Experiment gives WAg2O4 (Fd-3m) a band gap of 3.21 eV (powder, diffuse reflectance). HISS gives γ-WAg2O4 in Fd-3m, #227 (r2SCAN-optimized structure) a calculated E_g^dir of 4.13 eV.

r2SCAN meta-GGA predicts that NdCrB2O6 in R-3, #148 has a modulus of rigidity (G) of 64 GPa and an elastic modulus of 170 GPa.